Computed values

LiBaSF (P4/nmm); evGW0; calculated band gap E_g: 6.00 eV
Cs3RhClF5 (No. 12); HSE06; calculated band gap E_g: 4.24 eV
W2Mo2Se3Te5 (No. 156), uniaxially strained by +2% along [0001]; HSE06@PBE; calculated band gap E_g: 0.93 eV
Li2PdPt (Pnnm); r2SCAN+rVV10; calculated band gap E_g: 0.00 eV
Mg2SnBr6, sheet, +1.5% biaxial strain in its plane; HSE06@PBE; calculated band gap E_g: 3.73 eV
BiBO3 (No. 160); HSE06; calculated band gap E_g: 4.46 eV
CaMgCu2As2 (P4/nmm); HSE06; calculated band gap E_g: 0.40 eV
antifluorite Rb2Se (No. 225), under 1 GPa; PBEsol; calculated band gap E_g: 1.90 eV
AsSeI (No. 19); HSE06; calculated band gap E_g: 2.01 eV
SrMgH2F2 (Cmc21); optB86b-vdW; calculated band gap E_g: 3.72 eV
fluorite-type SrCl2 (Fm-3m), at 1.5 GPa; r²SCAN; calculated band gap E_g: 6.01 eV [measured: SrCl2 (Fm-3m) at ambient pressure: band gap = 7.5 eV (Cl K and L2)]
SnGeCl2F2 (No. 4); HSE06; calculated band gap E_g: 4.54 eV
α-Al4SiC4; HSE06; calculated band gap E_g: 1.93 eV [measured: band gap = 2.5 eV (hexagonal wurtzite-type Al4SiC4, phase modulated spectroscopic ellipsometry)]
Al3NP2 (No. 156), (11-20)-plane biaxial strain: +0.8%; HSE06; calculated band gap E_g: 0.79 eV
BiGaPAs (No. 156); PBE; calculated band gap E_g: 0.00 eV
SrI2 (No. 58); vdW-DF3-opt2; calculated band gap E_g: 3.70 eV
BaAuIn3 (No. 107); r2SCAN+rVV10; calculated band gap E_g: 0.00 eV
CrBe (No. 221), spin-unpolarized; PBE; calculated band gap E_g: 0.00 eV
ScAg2Mg (No. 225); LDA (VWN)+SOC; calculated band gap E_g: 0.00 eV
TiWMoAl5 (No. 123); PBE; calculated band gap E_g: 0.00 eV
CdIn3Sb4 (No. 215); r2SCAN+rVV10; calculated band gap E_g: 0.00 eV
RbBiSe2 (R-3m); HSE06; calculated band gap E_g: 1.71 eV
GdRhAl (No. 62); PBE; calculated band gap E_g: 0.00 eV
B2NP (No. 156), uniaxial ε_[1-100] = +2.4%, ε_⊥ = 0; GW (G0W0@PBE); calculated band gap E_g: 1.18 eV